C14H11NO3 (P21) by r2SCAN+rVV10 -> calculated band gap 2.7 eV
Ni3Sb (P63/mmc) by HSE12 -> calculated band gap 0.0 eV
Ge3SeTe2 (P-3m1) by DFT-HSE06 -> calculated band gap 0.4 eV
Hf3InZn2 (P4/mmm) by DFT-PBEsol -> calculated band gap 0.0 eV
Cl5Ta (C2/m) by DFT-HSE06 -> calculated band gap 4.2 eV
MoNScSn (P-6m2) by DFT-HSE06 -> calculated band gap 0.0 eV
matlockite (ClFPb) (P4/nmm) by DFT-HSE06 -> calculated band gap 4.5 eV [experiment: optical gap 4.59 eV (single crystal, transmission edge)]
C6H18Si2S (C2/c) by HSE06+D3 -> calculated band gap 5.9 eV
Cu3Hf3S8 (R-3m) by DFT-r2SCAN -> calculated band gap 0.0 eV
NaCaAsO4 (Cmcm) by DFT-HSE06 -> calculated band gap 5.5 eV
CaNi2GeSi (I4mm) by DFT-HSE06 -> calculated band gap 0.0 eV
O4Pu3Te (P4/mmm) by DFT-r2SCAN -> calculated band gap 0.0 eV